Calculated properties

cubic BaF<sub>2</sub> (110)/orthorhombic BaNb<sub>2</sub>O<sub>6</sub> (010) interface by r2SCAN+rVV10 -> work of separation 0.654 J/m², shortest distance across 2.15 Å, interface dipole -1.61 eV
MoScC<sub>2</sub> (space group R-3m) by PBEsol -> bulk modulus 263 GPa
AlZn<sub>3</sub>Ag<sub>4</sub> (space group P4/mmm) by r2SCAN -> unscreened plasma energy of free electrons 8.18 eV, least unscreened plasma energy over polarisations 7.81 eV, lowest plasmon 10.53 eV, plasmonic quality −ε1/ε2 at 633 nm 0.68, sunlight absorbed by an opaque piece 22 %, daylight through a 10 nm film 22 %
Zr<sub>4</sub>Te<sub>5</sub>Se (space group C2/m) by HSE06 -> calculated band gap with spin-orbit coupling 0.00 eV
Ti<sub>3</sub>SiN<sub>2</sub> (space group P6<sub>3</sub>/mmc) by r2SCAN+DMFT at 600 K -> magnetic ions' share of the states at the poorer edge of the gap by DMFT, taken as 0 if there is no gap or a wide band sets it 0.00 %
C<sub>14</sub>H<sub>14</sub>Br<sub>2</sub>N<sub>2</sub>OZn (space group P-1) by evGW0@r2SCAN -> calculated smallest direct gap 4.315 eV
MoV<sub>2</sub>TaO<sub>6</sub> (space group R3) by r2SCAN -> mean field temperature 1180 K, Curie Weiss temperature -1000 K
Ti<sub>3</sub>PoCl<sub>7</sub> (space group P3m1) by r2SCAN+U+rVV10 -> field gradient Vzz (Ti) 6.93 ×10²¹ V/m², field gradient's asymmetry (Ti) 0.19, quadrupole coupling size (Ti) 41.4 MHz, highest NQR line (Ti) 8.83 MHz, field gradient Vzz (Po) -9.85 ×10²¹ V/m², field gradient's asymmetry (Po) 0.00
NiTi on an a-SiO<sub>2</sub> substrate by r2SCAN (remark: a learned potential made the glass) -> effective work function 3.864 eV, work function of the parted electrode 3.657 eV, unrelaxed work of separation 2.240 J/m²
Ti<sub>2</sub>Ac<sub>2</sub>O<sub>5</sub>S<sub>2</sub> (space group I4/mmm) by r2SCAN shifted to the HSE06 gap -> calculated onset above band gap 0.65 eV, onset of direct absorption at 10 per μm 3.78 eV, direct absorption at 589 nm 0.26 per μm, efficiency of an ideal solar cell 0.5 μm thick by direct absorption 10.9 %
Bi<sub>4</sub>GeTe<sub>7</sub> (space group P-3m1), neutral Bi vacancy, under Bi-rich growth conditions, lattice site 2d (1/3, 2/3, 0.15) by r2SCAN+rVV10 -> unrelaxed formation energy 2.68 eV
CaAl2Si2-type Cd<sub>2</sub>BaAs<sub>2</sub>, pressurized to 0.5 GPa by r2SCAN -> lowest optical phonon at the zone centre (negative if imaginary) 57.77 cm⁻¹, mean lattice thermal conductivity at 300 K 3.772 W/(m K), lattice thermal conductivity across the c axis at 300 K 4.091 W/(m K), lattice thermal conductivity along the c axis at 300 K 3.133 W/(m K), mean lattice thermal conductivity at 300 K with a single isotope of each element 3.810 W/(m K) [experiment: Cd2BaAs2 (P-3m1) at ambient pressure: thermal conductivity = 2.83 W/(m K) (polycrystal, 295 K, laser flash), thermal conductivity = 2.8 W/(m K) (polycrystal, 300 K, less the electrons' part)]
Mo<sub>2</sub>W<sub>2</sub>Ta<sub>3</sub> (space group P-1), (010)-oriented surface, thickness t = 11.9 Å by TM -> work function 4.21 eV
mazorite (Ba<sub>3</sub>P<sub>2</sub>O<sub>8</sub>), O vacancy, Wyckoff site 18h, x = 0.15, y = 0.85, z = 0.57 by r2SCAN with HSE06 band edges (remark: further charges may be stable) -> zero phonon line (electron capture at charge +2) 3.71 eV, relaxation energy (electron capture at charge +2) 2.67 eV, mean phonon energy (electron capture at charge +2) 20 meV, lower bound on the Huang Rhys factor (electron capture at charge +2) 134.0, classical barrier to nonradiative capture (electron capture at charge +2) 0.10 eV, emission peak if radiative (electron capture at charge +2) 1.04 eV
ZrHf<sub>3</sub>O<sub>2</sub> (space group C2/m) by r2SCAN -> lattice constant a 10.19 Å, lattice constant b 6.345 Å, lattice constant c 7.645 Å, density 11.83 g/cm³, mean distance to the nearest neighbour 2.263 Å, β of the conventional cell 131.6 °
InP4N7 (space group Pmn21) by r2SCAN -> largest Pockels coefficient 2.50 pm/V, largest n3r 26.3 pm/V, largest n3r over the permittivity along the field 1.87 pm/V
P3121 BiPO4(10-10) on F-43m AlAs(110) by r2SCAN+rVV10 -> shortest distance across 1.77 Å
CsLi2Br3 (space group P-4m2) by HSE06 -> lattice constant a 4.265 Å, lattice constant c 10.01 Å, density 3.524 g/cm³, mean distance to the nearest neighbour 2.752 Å
CoRb<sub>2</sub>Se<sub>2</sub> (space group Ibam) by r2SCAN+rVV10 and HSE06 -> highest polar longitudinal frequency 247 cm-1
InNiCo<sub>2</sub>C (space group P4/mmm) by r2SCAN -> interband ε2 (0.5 eV) 13, interband ε2 (0.75 eV) 14, interband ε2 (1 eV) 27, interband ε2 (1.25 eV) 29, interband ε2 (1.5 eV) 26, interband ε2 (2 eV) 16
SnAg<sub>2</sub>GeBr<sub>6</sub> (space group R3) by r2SCAN+rVV10 -> field gradient Vzz (Sn) -4.64 ×10²¹ V/m², field gradient's asymmetry (Sn) 0.00, field gradient Vzz (Ge) -3.05 ×10²¹ V/m², field gradient's asymmetry (Ge) 0.00, quadrupole coupling size (Ge) 14.4 MHz, highest NQR line (Ge) 2.41 MHz
CuMg<sub>4</sub>La<sub>5</sub> (space group P4/mmm) by r2SCAN -> mean Bader charge (La) 0.74 e, mean Bader charge (Mg) -0.57 e, mean Bader charge (Cu) -1.43 e
InFe<sub>4</sub>Sb<sub>12</sub> (space group Im-3) by r2SCAN -> bulk modulus 73 GPa
Au<sub>7</sub>Ca<sub>3</sub>Ge<sub>4</sub> (space group C2/m) by r2SCAN -> states at the Fermi level per eV per atom of its element (Ca 3d) 0.28, states at the Fermi level per eV per atom of its element (Au 5d) 0.099, states at the Fermi level per eV per atom of its element (Ge 4s) 0.041, states at the Fermi level per eV per atom of its element (Ge 4p) 0.48